DFT results

rock-salt potassium bromide (KBr) (Fm3̄m)
functional: PET-OMAD-S (machine-learned potential)
mean linear thermal expansion coefficient at 300 K: 42.27 10⁻⁶/K
mean Grüneisen parameter at 300 K: 1.631
heat capacity at constant pressure at 300 K: 52.14 J/(mol K)
entropy at 298.15 K: 97.68 J/(mol K)
experiment: linear thermal expansion coefficient 42 10⁻⁶/K (cubic, single crystal, temperature range uncertain), Grüneisen parameter 1.43 (adiabatic decompression), heat capacity 53.62 J/(mol K) (298 K), standard entropy 95.9 J/(mol K) (cubic, 298 K)

rock-salt lead selenide (PbSe) (Fm3̄m)
functional: DFT-LDA
mean linear thermal expansion coefficient at 300 K: 16.43 10⁻⁶/K
mean Grüneisen parameter at 300 K: 1.962
heat capacity at constant pressure at 300 K: 50.48 J/(mol K)
entropy at 298.15 K: 98.52 J/(mol K)
experiment: linear thermal expansion coefficient 19.4 10⁻⁶/K (cubic, 300 K), Grüneisen parameter 2 (powder, 298 K, thermodynamic), heat capacity 50.3 J/(mol K) (NaCl type, 300 K), standard entropy 103 J/(mol K) (cubic)

B1 yttrium nitride (YN)
functional: PET-OMAD-S (machine-learned potential)
mean linear thermal expansion coefficient at 300 K: 9.206 10⁻⁶/K
mean Grüneisen parameter at 300 K: 1.826
heat capacity at constant pressure at 300 K: 42.16 J/(mol K)
entropy at 298.15 K: 42.86 J/(mol K)
experiment: heat capacity 39.3 J/(mol K) (298 K), standard entropy 37.67 J/(mol K) (298 K)

TiAl₃ (titanium trialuminide) (Fmmm)
functional: DFT (PBEsol)
mean linear thermal expansion coefficient at 300 K: 10.53 10⁻⁶/K
mean Grüneisen parameter at 300 K: 1.494
heat capacity at constant pressure at 300 K: 89.88 J/(mol K)
entropy at 298.15 K: 89.48 J/(mol K)
experiment: TiAl3 (I4/mmm): linear thermal expansion coefficient 13.5 10⁻⁶/K; TiAl3 (I4/mmm): heat capacity 90.48 J/(mol K) (powder, 298.15 K, adiabatic calorimetry), standard entropy 94.56 J/(mol K) (298 K)

Ag3Pb (Pm-3m)
functional: DFT (PBEsol)
mean linear thermal expansion coefficient at 300 K: 24.32 10⁻⁶/K
mean Grüneisen parameter at 300 K: 2.974
heat capacity at constant pressure at 300 K: 105.56 J/(mol K)
entropy at 298.15 K: 201.52 J/(mol K)

rock-salt calcium selenide (CaSe) (Fm3̄m)
functional: PET-OMAD-S (machine-learned potential)
mean linear thermal expansion coefficient at 300 K: 15.12 10⁻⁶/K
mean Grüneisen parameter at 300 K: 1.403
heat capacity at constant pressure at 300 K: 48.56 J/(mol K)
entropy at 298.15 K: 70.68 J/(mol K)
experiment: heat capacity 11.5 cal/(mol K) (298.15 K), standard entropy 67 J/(mol K) (single crystal, 298 K)

CaPb₃S₄ (Pm3̄m)
functional: PET-OMAD-S (machine-learned potential)
mean linear thermal expansion coefficient at 300 K: 18.90 10⁻⁶/K
mean Grüneisen parameter at 300 K: 1.941
heat capacity at constant pressure at 300 K: 198.48 J/(mol K)
entropy at 298.15 K: 331.44 J/(mol K)

YHg (Pm3̄m)
functional: PET-OMAD-S (machine-learned potential)
mean linear thermal expansion coefficient at 300 K: 15.94 10⁻⁶/K
mean Grüneisen parameter at 300 K: 1.936
heat capacity at constant pressure at 300 K: 50.44 J/(mol K)
entropy at 298.15 K: 100.46 J/(mol K)

rock-salt RbCl (Fm-3m)
functional: DFT (PBE)
mean linear thermal expansion coefficient at 300 K: 41.81 10⁻⁶/K
mean Grüneisen parameter at 300 K: 1.643
heat capacity at constant pressure at 300 K: 52.16 J/(mol K)
entropy at 298.15 K: 98.36 J/(mol K)
experiment: linear thermal expansion coefficient 36 10⁻⁶/K (293 K), Grüneisen parameter 1.39 (NaCl structure, from thermal data), heat capacity 12.27 cal/(mol K) (273 to 293 K), standard entropy 95.9 J/(mol K) (B1, 298.15 K)

B2 GaRu (Pm-3m)
functional: DFT (PBEsol)
mean linear thermal expansion coefficient at 300 K: 10.42 10⁻⁶/K
mean Grüneisen parameter at 300 K: 2.384
heat capacity at constant pressure at 300 K: 49.24 J/(mol K)
entropy at 298.15 K: 65.94 J/(mol K)

ordered CdSe₀.₂₅S₀.₇₅ (P4̄3m)
functional: PET-OMAD-S (machine-learned potential)
mean linear thermal expansion coefficient at 300 K: 3.851 10⁻⁶/K
mean Grüneisen parameter at 300 K: 0.441
heat capacity at constant pressure at 300 K: 46.92 J/(mol K)
entropy at 298.15 K: 76.56 J/(mol K)

ZnTe (zinc telluride)
functional: DFT-LDA
mean linear thermal expansion coefficient at 300 K: 7.687 10⁻⁶/K
mean Grüneisen parameter at 300 K: 0.870
heat capacity at constant pressure at 300 K: 48.22 J/(mol K)
entropy at 298.15 K: 80.06 J/(mol K)
experiment: linear thermal expansion coefficient 8.2 10⁻⁶/K (300 K), Grüneisen parameter 0.07 (zincblende, low-temperature limit, from thermal expansion), heat capacity 51 J/(mol K) (cubic, 300 K), standard entropy 79 J/(mol K) (zincblende, 298 K)